Calculated properties

r²SCAN gives the (110) surface of ZnBeGe2N4 (space group I-4) (ending in N over BeGe and, on the other side, ending in ZnGeN2 over N) an averaged surface energy E_surf of 2.06 J/m2, a height of occupied surface states above the valence-band maximum (VBM) of 0.28 eV, an unoccupied surface-state position below the conduction band edge of 0.42 eV and an average of the principal surface stresses (mean of both faces, tension positive) of -0.2 N/m.
r²SCAN gives BaBiMgF7 (space group P21/c) (for T = 300 K) a median MFP of heat-carrying phonons of 5.0 nm, a thermal-conductivity-weighted median phonon group velocity of 1.7 km s⁻¹ and a median lifetime of heat-carrying phonons of 3.0 ps.
r2SCAN+rVV10 predicts that Ba6SeS5 (space group C2/m) has a stiffness coefficient c11 of 78.2 GPa, a stiffness coefficient c12 of 24.9 GPa, a stiffness coefficient c13 of 33.4 GPa, a stiffness coefficient c22 of 78.2 GPa, a stiffness coefficient c23 of 33.4 GPa and a stiffness coefficient c33 of 69.7 GPa.
r2SCAN+U+rVV10 predicts that KCu2TcCl8 (space group P-1) has a mean Bader atomic volume of potassium of 22.0 Å^3, a mean Bader atomic volume of copper of 13.3 Å^3, a mean Bader atomic volume of technetium of 12.4 Å^3 and a mean Bader atomic volume of chlorine of 28.6 Å^3.
GGA-PBEsol predicts that PdCuSc2 (space group Fm-3m) has a calculated energy gap of 0.00 eV.
PET-OMat-S (machine-learned potential) predicts that TiRhCu2Al8 (space group P422) has a frequency of the lowest Γ-point optical mode (negative values denote imaginary frequencies) of 31.15 cm^-1.
r²SCAN predicts that Ti4CoAu3 (space group P4/mmm) has a mass per unit volume of 10.86 g/cm^3, an average nearest-neighbour interatomic distance of 2.744 Å, a cell parameter a of 2.972 Å, a c of 14.57 Å and a Co-site bond length averaged over the 8 nearest neighbours of 2.581 Å.
r2SCAN+rVV10 with HSE06 band edges predicts that Ba5Sb4(001) on top of Te2SO7(010) has a band offset VBM(Ba5Sb4) − VBM(Te2SO7) of 3.24 eV and a band offset CBM(Ba5Sb4) − CBM(Te2SO7) of -0.872 eV.
vdW-DF2 gives Ba2ZnSbO6 (space group Fm-3m) a density of states within about 0.2 eV of the Fermi energy of 0.929 states/eV per atom, a modulus of rigidity (Hill average) of 33.50 GPa, a Young's modulus (Voigt–Reuss–Hill average) of 90.46 GPa, a C11 of 122.1 GPa, a C12 of 89.87 GPa and a C44 of 54.43 GPa.
rigid-ion Morse (force field) predicts that barium tetragermanate (BaGe4O9) (space group P321) has an average volume per atom of 14.0 Å³ per atom. Measurements on BaGe4O9 (P3) find a volume of 13.17 Å³/atom (diffraction).
r2SCAN+rVV10 gives KZr5Te10 (space group P-1) a formation energy from the elements of -1.07 eV atom⁻¹.
r2SCAN+rVV10 shifted to the HSE06 gap gives C16H14N2O4Zn (space group P-1) a direct absorption onset at α = 1 μm⁻¹ of 4.81 eV, a calculated energy difference ΔE (absorption onset minus band gap) of 0.31 eV, a direct absorption onset at α = 10 μm⁻¹ of 5.50 eV, an absorption coefficient at 589 nm from direct transitions of 0.00 per μm and a η_max of an ideal 0.5 μm thick solar cell (direct transitions only) of 0.0 %.